Formula & Space group & Case & Theory & Remark & Result & experimental value \\
\hline
delafossite CuGaO2(11-20) surface & R-3m & 5.9-Å-thick slab & DFT (r2SCAN) & - & mean nearest-neighbour distance 1.852 Å; separation of the film's two opposite outermost atomic planes 4.569 Å; smallest interatomic separation 1.832 Å & - \\
rhombohedral BaTiO3 & - & at 7.5 GPa & GW (G₀W₀@LDA) & - & calculated minimum direct energy gap 3.563 eV & BaTiO3 (P4mm) at ambient pressure: smallest direct gap = 3.05 eV (298 K, optical absorption) \\
rock-salt EuO & - & - & r2SCAN+rVV10 & - & calculated density 8.82 g/cm3; E_coh 5.74 eV per atom; density of states at the Fermi level 0.51 per eV per atom & density = 8.21 g/cm³ \\
monoclinic lead sulfide PbS & C2/m & - & an optimally tuned hybrid (PBE-based, with a spin-orbit correction) & - & calculated lowest direct band gap minus fundamental band gap from the optimally tuned hybrid 0.00 eV & - \\
V3Co & Pm-3n & on the lattice of V3Ir & LDA (VWN) & doubtful & density of electronic states g(E) within roughly 0.2 eV on either side of the Fermi level 0.856 states/eV per atom & - \\
trigonal CsBa2Th2NbO9 & P-3m1 & - & hybrid DFT (HSE06) & - & calculated smallest valence-to-conduction band separation at the same k-point 4.48 eV; calculated density 7.18 g/cm3; decomposition energy (negative if stable) 105 meV atom⁻¹ & - \\
tetragonal lutetium silver sulfide LuAgS2 & I41md & - & DD-r2SCANH with spin-orbit coupling & - & DD-r²SCANH Eg(min. direct) − Eg(fundamental) 1.39 eV & - \\
NaTaTe2 & P63/mmc & - & HSE06+D3 & - & calculated smallest valence-to-conduction band separation at the same k-point 1.45 eV; calculated density 8.25 g/cm3; decomposition energy (negative if stable) -2 meV atom⁻¹ & - \\
tetragonal lutetium tantalum oxide LuTaO4 & P-4m2 & - & DFT (r2SCAN) & - & orientationally averaged effective hole mass (harmonic average) 1.497 m_0 & - \\
tetragonal lanthanum cobalt tin oxide La2CoSnO6 & P4/mmm & - & DFT (PBEsol) & - & calculated band gap 0.0 eV & - \\
rhombohedral indium aluminum oxide InAlO3 & R3m & +1.2% isotropic strain within the (0001) plane & DFT (PBE) & - & strain energy per atom 2.819 meV atom⁻¹; average of the two in-plane principal stresses (tension taken as positive) 3.727 GPa & - \\
tetragonal ordered Mg0.5Hg0.5S & P-4m2 & -1% isotropic strain within the (001) plane & DFT (PBEsol) & - & volume 24 Å³ per atom & - \\
Cd4MnTe5 & I-4 & - & r2SCAN+rVV10 & - & maximum atomic magnetic moment μ_max 4.38 μB; spontaneous magnetization 0.00 T; ferromagnetic stabilization energy relative to the lowest competing magnetic order -5 meV per magnetic atom & - \\
cubic InB3N4 & P-43m & +1.5% biaxial strain parallel to (001), zero out-of-plane strain & DFT (r2SCAN) & - & calculated band gap 3.7 eV & - \\
tetragonal titanium nickel antimonide Ti3Ni4Sb4 & I-42m & - & DFT (PBE) & - & volume 19 Å³ per atom & - \\
monoclinic barium manganese oxide Ba3Mn3O7 & C2/c & - & DFT (r2SCAN) & - & spin polarisation of the current along its most favourable direction 0.0 %; maximum altermagnetic spin splitting 0.00 eV; mean altermagnetic spin-splitting energy ⟨ΔE⟩ 0.000 eV; energy by which the lowest altermagnetic ordering is favored over its best non-AM competitor -1.1 meV per magnetic atom & - \\
cubic magnesium silicide Mg2Si & Fm-3m & - & PW91 & - & volume 21 Å³ per atom & volume = 21.22 Å³/atom (diffraction) \\
rhombohedral Mo3Se3Cl & R-3 & - & r2SCAN+rVV10 & - & calculated density 6.22 g/cm3; decomposition energy (negative if stable) 13 meV atom⁻¹; E_coh 4.65 eV per atom; density of states at the Fermi level 0.64 per eV per atom & - \\
hexagonal strontium copper germanide SrCuGe & P63/mmc & - & DFT (r2SCAN) & - & calculated density 5.30 g/cm3; E_coh 3.65 eV per atom; density of states at the Fermi level 0.74 per eV per atom & - \\
hexagonal potassium niobium oxide KNbO3 & P63/mmc & - & hybrid DFT (HSE06) & - & calculated band gap 2.9 eV & - \\
tetragonal Ni-Cu-Al compound NiCuAl & I4mm & - & DFT (PBEsol) & - & lowest Γ-point phonon frequency excluding acoustic modes (imaginary reported as negative) 205.6 cm^-1 & - \\
rhombohedral ordered Sn0.5Ge0.5S & R3m & - & DFT (r2SCAN) & - & static relative permittivity 10 & - \\
orthorhombic Ba(OH)2 & Pnma & - & DFT (r2SCAN) & - & calculated density 4.07 g/cm3; decomposition energy (negative if stable) 15 meV atom⁻¹; E_coh 4.40 eV per atom & Ba(OH)2 (phase not stated): density = 4.5 g/cm³ (powder, relative density) \\
Sc3SnC & Pm-3m & - & DFT (r2SCAN) & - & energy width ΔE of the transparent range above the lowest plasmon resonance 0.26 eV; spectral width of the hyperbolic region 0.00 eV; chroma 5; lightness in CIE L*a*b* colour space 73; a* value 0.00; b* value 5 & - \\
hexagonal Hf-Mn-Fe compound Hf2MnFe3 & P63/mmc & - & DFT (r2SCAN) & - & calculated density 10.94 g/cm3; decomposition energy (negative if stable) 34 meV atom⁻¹; E_coh 5.20 eV per atom; density of states at the Fermi level 0.39 per eV per atom & - \\
cubic perovskite CsCaF3 & - & - & r2SCAN, of the electrons alone, at long wavelengths & - & refractive index (RI) 1.510; refractive index anisotropy (Δn) 0.000 & - \\
MgV2O6 & I4/mmm & - & DFT (r2SCAN) & - & calculated band gap 3.3 eV & - \\
K5As2O4(N3)3 & Cm & - & r2SCAN+rVV10 & - & net magnetization 0.0 μB per atom & - \\
orthorhombic Ga2SeS2 & Imm2 & - & r2SCAN+rVV10 & - & calculated band gap 1.1 eV & - \\
tetragonal ordered In0.5Al0.5Sb & P-4m2 & - & PET-OMAD-S (machine-learned potential) & - & volume 32 Å³ per atom & - \\
trigonal SrGeCO & P3m1 & - & DFT (PBEsol) & - & lowest Γ-point phonon frequency excluding acoustic modes (imaginary reported as negative) 91.45 cm^-1 & - \\
cubic Na6O(SO4)2 & Fm-3m & start: r²SCAN & GW (G₀W₀@r2SCAN) & - & calculated band gap 6.4 eV & - \\